Simulation summary

hybrid DFT (HSE06) predicts that SrMgCu2Zn2 in P-3m1, trigonal has an atomic volume of 20.2 Å^3/atom.

DFT (r2SCAN) gives Gd2Pt in Pnma, orthorhombic a magnetic moment of 5.08 μB per atom.

r2SCAN+rVV10 with HSE06 band edges gives the In_i defect in wurtzite InP in P63mc, hexagonal (under the most favorable growth conditions for the defect) a formation energy (EF = Eg/2) of 2.24 eV.

DD-RSH-CAM gives La on Ca's site in SrCa2BiN in P4/mmm a (0/+) donor level above the valence band of 0.83 eV and a (0/+) donor level below the conduction band of 0.00 eV.

hybrid DFT (HSE06) predicts that SrLaEuNbO6 in P-1, triclinic has a theoretical minimum vertical gap between the valence and conduction bands of 1.71 eV.

DFT (r2SCAN) predicts that Ba2SrB6O12 in R-3c, rhombohedral has a bulk modulus divided by modulus of rigidity of 2.72, a compressional wave velocity of 4.51 km/s, a S-wave velocity VS of 2.24 km/s, a mean sound velocity vm of 2.51 km/s, a characteristic Debye temperature Θ of 316 K and a minimum lattice thermal conductivity of 0.89 W/(m·K).

r2SCAN+rVV10 predicts that KErS2 in R-3m, rhombohedral (at a temperature of 300 K) has a lattice thermal conductivity along the a axis within a single 100 nm grain of 4.7 W/(m·K), a grain-interior phonon thermal conductivity parallel to b at 100 nm grain size of 4.7 W/(m·K) and a c-axis κph within one 100 nm crystallite of 1.7 W/(m·K).

DFT (r2SCAN) gives LaAcN2 in R-3m, rhombohedral a 5f-projected electron count per Ac site in the occupied bands of 0.4, an Ac 5f-band center vs. VBM (occupied states) of -2.40 eV, a 2p-projected electron count per N site in the occupied bands of 4.0 and a N 2p-band center vs. VBM (occupied states) of -1.38 eV.

r2SCAN+rVV10 gives a (010)-oriented surface of YTe3 in Cmcm, orthorhombic a work function of 4.98 eV.

DFT (r2SCAN) predicts that Ba3Rh2MoO9 in P63/mmc, hexagonal has an effective hole mass parallel to the ab plane of 4.3 m0 and a m*h,∥c of 2.3 m0.

DFT (r2SCAN) gives Co2IrSi in F-43m, cubic an optical absorption per unit volume of a small spherical particle in water between 400 and 700 nm of 12 μm²/μm³ and an optical absorption per unit volume of a small spherical particle in water between 700 and 1350 nm of 7.7 μm²/μm³.

DFT (r2SCAN) predicts that ThPtIn in P-62m, hexagonal has a bulk resistivity times mean free path along the axis where the product is largest of 42.7 ×10⁻¹⁶ Ω m².

r2SCAN+U+rVV10 predicts that Rb2PbNiCl6 in Fm-3m, cubic has a separation of the two highest valence bands in the VBM spin channel of 0.47 eV.

Experimentally, La3Ni4Si4 (Immm) has a band gap of 0 eV (a metal, no gap). DFT (PBEsol) predicts that La3Ni4Si4 in Immm, orthorhombic has a theoretical electronic band gap of 0.00 eV.

DFT (r2SCAN) predicts that SrAc2H4S2 in I4/mmm, tetragonal (at a temperature of 300 K) has a median speed of heat-carrying phonons along the lowest-κ direction of 1.7 km/s and a median phonon lifetime (heat-carrying modes, minimum-κ direction) of 54 ps.

DFT (PBEsol) gives HfO2 in Pmn21, orthorhombic (+3.38% [100]/[010] shear strain) (remark: doubtful) a direction-averaged hole mass mh (harmonic mean) of 3.384 m0.

DFT (r2SCAN) gives CaY4Co4RuC5 in P42/m, tetragonal a highest magnetic moment on any atom of 1.49 μ_B, a Js of 0.00 T, an absolute spin polarisation at the Fermi level of 0.00 % and a lowest energy among non-FM spin configurations, referenced to FM of -47 meV per magnetic atom.

hybrid DFT (HSE06) predicts that Sc2SbN in P4/nmm, tetragonal has a theoretical Eg (with SOC) of 0.00 eV.

BEEF-vdW predicts that Y4Si5Ge in C2/m, monoclinic has a near-Fermi-level density of states (DOS, window half-width ≈ 0.2 eV) of 0.281 states/eV per atom.

DFT (r2SCAN) predicts that the 193Ir Mössbauer spectrum of Ti2IrPd5 in Pbam, orthorhombic has an isomer shift (IS) at the Ir site relative to Ir metal of 0.63 mm/s.

r2SCAN+rVV10 predicts that Si2H2Cl4 in P21/c (+1% uniaxial strain along [001]) (remark: doubtful) has an average electron effective mass of 1.84 m0.

r2SCAN+rVV10 gives TlMo3Te3 in P63/m, hexagonal a nearest-neighbour spacing d(Mo–Mo) of 2.63 Å, a minimum molybdenum–tellurium bond distance d_min of 2.82 Å and a minimum thallium–tellurium bond distance d_min of 3.56 Å.

DFT (r2SCAN) predicts that V2RhIr in Cmmm, orthorhombic has a bulk resistivity times mean free path along the axis where the product is largest of 17.0 ×10⁻¹⁶ Ω m².

r2SCAN+rVV10 predicts that Li2MgH4 in P4122 has a density ρ of 1.03 g/cm^3, an energy above the convex hull of competing phases of 13 meV atom⁻¹ and a crystal binding energy relative to isolated atoms of 2.44 eV atom⁻¹.